Simulation summary

formula	symmetry	method	remark	result	lab value
BiAsO4	I4_1/a	HSE06	-	computed smallest valence-to-conduction band separation at the same k-point 4.55 eV	-
CaYPS	R3m	r2SCAN+rVV10	-	computed smallest valence-to-conduction band separation at the same k-point 1.50 eV	-
NaLiLa2Ti4O12	P1	HSE06	-	computed smallest valence-to-conduction band separation at the same k-point 3.85 eV; computed fundamental gap including spin–orbit effects 3.85 eV	-
La2SnO2Se3	Pnma	HSE06	-	computed smallest valence-to-conduction band separation at the same k-point 2.04 eV; computed fundamental gap including spin–orbit effects 1.89 eV; computed direct gap Eg,dir with spin-orbit coupling included 1.89 eV	-
BiAmO3	C2/m	HSE06	-	computed smallest valence-to-conduction band separation at the same k-point 2.03 eV	-
KTl4I5	Immm	HSE06	-	computed smallest valence-to-conduction band separation at the same k-point 2.95 eV; computed fundamental gap including spin–orbit effects 2.52 eV; computed direct gap Eg,dir with spin-orbit coupling included 2.52 eV	-
Pm3AuO6	P-1	HSE06	4f levels left out	computed smallest valence-to-conduction band separation at the same k-point 3.45 eV; computed fundamental gap including spin–orbit effects 3.42 eV; computed direct gap Eg,dir with spin-orbit coupling included 3.45 eV	-
LiBaUN3	P2_1/m	HSE06	-	computed smallest valence-to-conduction band separation at the same k-point 2.45 eV; computed fundamental gap including spin–orbit effects 2.20 eV; computed direct gap Eg,dir with spin-orbit coupling included 2.33 eV	-
Sr2CaP2	Cmc2_1	HSE06	-	computed smallest valence-to-conduction band separation at the same k-point 2.11 eV; computed fundamental gap including spin–orbit effects 2.11 eV	-
Rb2NaYbBr6	Fm-3m	HSE06	-	computed smallest valence-to-conduction band separation at the same k-point 2.64 eV	-
RbGaTe2	I-42d	HSE06+D3	-	computed smallest valence-to-conduction band separation at the same k-point 2.13 eV; computed fundamental gap including spin–orbit effects 1.96 eV; volumetric mass density 4.91 g/cc; formation energy with respect to competing phases 64 meV atom⁻¹	-
K2LiCrBr6	P-3m1	HSE06	-	computed smallest valence-to-conduction band separation at the same k-point 3.11 eV	-
C5H8FNO2	P212121	HSE06	-	computed smallest valence-to-conduction band separation at the same k-point 6.97 eV; computed fundamental gap including spin–orbit effects 6.97 eV	-
HfFeH3	Cmcm	HSE06	-	computed smallest valence-to-conduction band separation at the same k-point 1.31 eV; computed fundamental gap including spin–orbit effects 0.91 eV	-
Cs3AgSi4	Pmmn	HSE06	-	computed smallest valence-to-conduction band separation at the same k-point 1.82 eV; computed fundamental gap including spin–orbit effects 1.66 eV	-
C6H12N6O10Zn	P-1	GW (G₀W₀@r2SCAN)	-	computed smallest valence-to-conduction band separation at the same k-point 5.57 eV; Z(VBM) 0.79; QP renormalization factor Z_CBM 0.80; computed fundamental gap including spin–orbit effects 5.55 eV; computed direct gap Eg,dir with spin-orbit coupling included 5.57 eV	-
half-Heusler LuNiSb	F-43m	HSE06	-	computed smallest valence-to-conduction band separation at the same k-point 1.49 eV; computed fundamental gap including spin–orbit effects 0.31 eV; computed direct gap Eg,dir with spin-orbit coupling included 1.36 eV	-
BaBi2O4	C2/m	HSE06	-	computed smallest valence-to-conduction band separation at the same k-point 3.92 eV	-
KNaRuOsO6	R-3	HSE06	-	computed smallest valence-to-conduction band separation at the same k-point 1.45 eV	-
NaAlH4	I41/a	HSE06	-	computed smallest valence-to-conduction band separation at the same k-point 5.92 eV	-
enargite Cu3AsS4	-	HSE06	-	computed smallest valence-to-conduction band separation at the same k-point 0.97 eV; computed fundamental gap including spin–orbit effects 0.97 eV	smallest direct gap = 1.44 eV (optical and photocurrent spectra), band gap = 1.24 eV
KGaMo2O8	C2/c	HSE06	-	computed smallest valence-to-conduction band separation at the same k-point 5.48 eV; computed fundamental gap including spin–orbit effects 5.37 eV	-
CaY2F8	C2/m	HSE06	-	computed smallest valence-to-conduction band separation at the same k-point 9.37 eV; computed fundamental gap including spin–orbit effects 9.35 eV	-
MgHg3Te4	I-42m	HSE06	-	computed smallest valence-to-conduction band separation at the same k-point 0.80 eV	-
BaZrSe3	Pm-3m	HSE06	-	computed smallest valence-to-conduction band separation at the same k-point 1.16 eV; computed fundamental gap including spin–orbit effects 0.58 eV; computed direct gap Eg,dir with spin-orbit coupling included 0.97 eV	-
Zn2PdF8	C2/m	r2SCAN	-	computed smallest valence-to-conduction band separation at the same k-point 2.14 eV	-
SrCCl	C2/m	HSE06	-	computed smallest valence-to-conduction band separation at the same k-point 5.38 eV; computed fundamental gap including spin–orbit effects 5.09 eV	-
InCrS3	Cmc2_1	HSE06	-	computed smallest valence-to-conduction band separation at the same k-point 2.28 eV	-
LiBr·H2O	Pmma	r2SCAN+rVV10	-	computed smallest valence-to-conduction band separation at the same k-point 5.20 eV	-
ZnTeI	C2/m	r2SCAN+rVV10	-	computed smallest valence-to-conduction band separation at the same k-point 1.50 eV; computed fundamental gap including spin–orbit effects 1.34 eV	-
Hg4TeS3	Pmn2_1	HSE06+D3	-	computed smallest valence-to-conduction band separation at the same k-point 0.34 eV; computed fundamental gap including spin–orbit effects 0.27 eV; volumetric mass density 7.93 g/cc; formation energy with respect to competing phases 22 meV atom⁻¹	-
CsTlY2Se4	P-6m2	HSE06	-	computed smallest valence-to-conduction band separation at the same k-point 3.04 eV; computed fundamental gap including spin–orbit effects 2.17 eV; computed direct gap Eg,dir with spin-orbit coupling included 2.95 eV	-